compound; symmetry; case; method; remark; theoretical bandgap [eV]; expt.
wolframite-type WMgO₄; No. 13; +1% biaxial strain in the (001) plane; HSE06 hybrid DFT; -; 4.94; unstrained WMgO4 (wolframite, monoclinic, P2/c): band gap = 4.06 eV
Rh₃Pd; No. 123; -; HSE06 hybrid DFT; -; 0.00; -
Pt₆TiCa; No. 123; -; DFT (PBEsol); -; 0.00; -
Mo₃TiS₂Te₆; No. 156; at 4.5 GPa; M06-SX; -; 0.00; -
GaCuGeS₄; No. 82; -; r2SCAN+rVV10; -; 1.98; -
HgCuTlS₂; No. 13; -; HSE06 hybrid DFT; -; 0.93; -
InP0.244As0.756; F-43m; random alloy; HSE06 hybrid DFT; -; 0.66; -
Tl₄As₃Bi; No. 215; -; HSE06 hybrid DFT; -; 0.00; -
Al₂Ir₃Sc; No. 123; -; HSE06 hybrid DFT; -; 0.00; -
Ge0.25Pt0.75O2; P42/mnm; random alloy; HSE06 hybrid DFT; The cell didn't keep the structure that is given, since the atoms of one kind of site moved 0.22 Å together, so its values are those of a distorted form; 2.47; -
PdSiTe; F-43m; on the lattice of PdGeTe; HSE06 hybrid DFT; -; 0.00; -
CaSbO₂Cl; No. 11; -; evGW@r2SCAN; -; 5.63; -
Pt₃Y₂Ca; No. 123; -; DFT (PBEsol); -; 0.00; -
Sc0.754Y0.246N; Fm-3m; random alloy; HSE06 hybrid DFT; -; 0.99; -
AsN₂H₆; No. 2; -; HSE06 hybrid DFT; -; 0.60; -
MgCaAsI; No. 166; -; HSE06 hybrid DFT; -; 2.51; -
Ca3Pu2MoN6; C2/m; -; HSE06 hybrid DFT; -; 0.79; -
InLiTe₂; No. 166; -; HSE06 hybrid DFT; -; 0.22; InLiTe2 (chalcopyrite, I-42d): band gap = 1.46 eV
HgCdPdK₂Cl₈; No. 8; -; revPBE0; -; 4.18; -
Mg3Fe2O7; Cmc21; -; HSE06 hybrid DFT; -; 1.50; -
SnHg2Zn2S5; C2221; -; HSE06 hybrid DFT; -; 0.76; -
MnO₂F₄; No. 2; -; HSE06 hybrid DFT; -; 0.00; -
AlCuNi₂; No. 139; +1% biaxial strain in the (001) plane, other dimensions held; DFT-LDA; -; 0.00; -
Sr2YbSbO6; P21/c; -; HSE06 hybrid DFT; -; 5.02; -